First-principles data

HSE06 run on La2SiO4Se (Pbcm), Se vacancy (remark: further charges may be stable) finished: (2+/+) thermodynamic transition level above the valence band edge = 2.01 eV, (2+/+) thermodynamic transition level below the conduction band edge = 1.74 eV, (+/0) thermodynamic transition level above the valence band edge = 2.64 eV, (+/0) thermodynamic transition level below the conduction band edge = 1.11 eV
PET-MAD-S 1.6 (machine-learned potential) run on Nb2Ti2C3 (C2/m) finished: bulk modulus = 186 GPa
r2SCAN run on SnMnTl2Cl6 (11-20) surface (R-3), 11.1 Å thin film (remark: not the ground state) finished: total magnetic moment per atom = 0.50 μ_B/atom
PBEsol run on LaY3Ag4O4 (I4mm), -1% biaxial strain in the (100) plane finished: density of electronic states g(E) within roughly 0.4 eV on either side of the Fermi level = 0.216 states/eV per atom, E(ε) − E(0) = 2.095 meV/atom, average in-plane stress (tensile positive) = -1.723 GPa
r²SCAN+rVV10 with HSE06 band edges run on Zr(0001) on LaScO3(100) finished: n-SBH = 1.44 eV
r2SCAN run on ZnP2S6 (C2/c), at 600 K finished: frequency at 50% cumulative lattice thermal conductivity = 38 cm⁻¹, frequency at 90% cumulative lattice thermal conductivity = 132 cm⁻¹
r²SCAN+rVV10 with HSE06 band edges run on C4H5AgN2 (P2_1/c), vacant H site (Va_H), Wyckoff position 4e at (0.16, 0.48, 0.11), chemical potentials fixed by the host's decomposition products finished: midgap formation energy = 1.18 eV
r2SCAN run on lonsdaleite silicon finished: theoretical band gap = 0.61 eV [experimental value: band gap = 1.2 eV (4-layer polytype, optical transmission)]
r²SCAN+rVV10 run on CaFe2O4-type Dy2BaS4, temperature: 600 K finished: median phonon mean free path for heat conduction = 21 nm, median velocity of the phonons responsible for heat conduction = 2.3 km s⁻¹, median phonon scattering time for heat-carrying modes = 8.8 ps
r2SCAN run on RhRuMgGe (F-43m) finished: mean Bader atomic volume of magnesium = 4.7 Å³, mean Bader atomic volume of ruthenium = 18.4 Å³, mean Bader atomic volume of rhodium = 18.3 Å³, mean Bader atomic volume of germanium = 13.6 Å³
r²SCAN+rVV10 run on GaSe2 (P-1) finished: average second-order on-site IFC of Ga atoms = 155 N/m, average second-order on-site IFC of Se atoms = 126 N/m
r2SCAN run on InAu3La (Cmcm) finished: absolute value of the nuclear quadrupole coupling constant of indium = 174 MHz, max. NQR freq. (In) = 29.0 MHz
HSE06 run on Cu2AuFrS2 (C2/m) finished: theoretical direct band gap = 2.684 eV
r2SCAN run on B3PAsSb (Cm), neutral vacant Sb site (Va_Sb), supercell size: 36 atoms finished: mean radial displacement of the defect's first coordination shell (positive outward) = 0.092 Å, largest host-atom relaxation distance = 0.182 Å
r²SCAN+DMFT at 600 K with a fixed double counting run on FeLu (Cmcm), double counting: fixed, bands: r2scan, kelvin: 600 finished: minimum of the magnetic-ion character at the VBM and at the CBM (DMFT, 0 if gapless or if the gap is set by a wide band) = 0.00 %
r2SCAN run on HfY2N3 (P-3m1) finished: D(E_F) = 0.18 per eV per atom
r²SCAN+rVV10 run on Bi4Rh2Ba3 (C2/m) finished: ε′(633 nm) = 1.4, imaginary permittivity ε″ at 633 nm = 14
r2SCAN run on GaZrHf (Fmmm) finished: rms displacement of Ga along the a axis at 298 K = 0.072 Å, rms displacement u_rms of Ga along [010] at T = 298 K = 0.074 Å, root-mean-square displacement of gallium along the c axis at 298 K = 0.076 Å
r²SCAN+rVV10 run on Sc4BiTe3 (I4/mmm) finished: EFG V_zz (Bi) = 0.23 ×10²¹ V/m², EFG asymmetry parameter η at the Bi site = 0.00, absolute value of the nuclear quadrupole coupling constant of bismuth = 2.34 MHz, max. NQR freq. (Bi) = 0.391 MHz
r²SCAN+rVV10 run on cubic MgPd(110)/cubic PbSe(110) interface (remark: this method failed a lab check: work of separation) finished: work of separation W_sep = 1.21 J/m^2
r2SCAN run on SnCrO2 (R-3m) (remark: the magnetic order is undecided) finished: total magnetic moment per atom = 0.74 μ_B/atom
r2SCAN run on CoFe12Ge3 (Pm-3m) finished: imaginary permittivity ε″ at 633 nm = 21
r2SCAN run on beta-K2SO4-type cesium selenate finished: vibrational Helmholtz free energy at 50 K = 53 meV/atom, vibrational Helmholtz free energy at 100 K = 47 meV/atom, vibrational Helmholtz free energy at 200 K = 25 meV/atom, vibrational Helmholtz free energy at 298 K = -5 meV/atom, vibrational Helmholtz free energy at 600 K = -137 meV/atom, vibrational Helmholtz free energy at 1000 K = -367 meV/atom
r2SCAN run on Ga4RuY2Ge2 (I4/mmm) finished: shear modulus = 48.6 GPa, modulus of elasticity = 123 GPa, Poisson's ratio = 0.27, density = 6.69 g/cm³, bulk modulus B = 89.1 GPa, universal anisotropy factor A_U = 0.05
DD-r²SCANH run on ordered CuGa0.5Al0.5Se2 (I-4) finished: theoretical band gap = 1.82 eV [experimental value: CuGa0.5Al0.5Se2 (alloy): band gap = 2.21 eV (single crystal, 10 K, from A exciton series, wavelength-modulated reflectivity)]
PBEsol run on Al2Ga4N5Sb (Cm) (remark: doubtful) finished: density of electronic states g(E) within roughly 0.4 eV on either side of the Fermi level = 0.173 states/eV per atom
r2SCAN run on AuPd2Sr3 (Cmmm) finished: D(E_F) = 0.35 per eV per atom
PBEsol run on Au2Al (Fm-3m) finished: density of electronic states g(E) within roughly 0.2 eV on either side of the Fermi level = 0.334 states/eV per atom, Fermi velocity averaged over the Fermi surface = 13.07 10⁵ m/s, orientationally averaged unscreened plasma frequency = 9.217 eV, directionally averaged resistivity–mean free path product = 7.704 10⁻¹⁶ Ω m²
r²SCAN+rVV10 with HSE06 band edges run on tetragonal AlInAs2(112) [zincblende (110)]/orthorhombic Na2S5(110) interface finished: valence band discontinuity ΔE_v (positive if higher in AlInAs2) = 1.16 eV, conduction band discontinuity ΔE_c (positive if higher in AlInAs2) = -0.22 eV
HSE06 run on orthorhombic yttrium trifluoride (Pnma), Li at an interstitial site (Li_i) (remark: further charges may be stable) finished: luminescence band width at 300 K for capture of a hole by the defect with charge 0 = 0.75 eV
r²SCAN+rVV10 run on ordered Rb0.5Na0.5NH2 (Pnma) finished: max. phonon frequency = 3413 cm⁻¹, first moment of the normalized phonon density of states = 904 cm⁻¹, Debye temperature from the first moment of the phonon density of states = 1734 K, largest gap in the phonon spectrum = 1715 cm⁻¹, zero-point energy correction = 168.1 meV/atom, constant-volume specific heat capacity at 298 K = 0.886 kJ/(kg K)
EAM (force field) run on WTi2Zr (P4/mmm) finished: stiffness matrix element C44 = 97.03 GPa, Poisson's ratio (Voigt–Reuss–Hill average) = 0.335, longitudinal sound speed in the polycrystalline material = 5.210 km s⁻¹, transverse wave speed c_T in a polycrystalline solid = 2.593 km s⁻¹, elastic-constant Debye temperature T_D = 330.8 K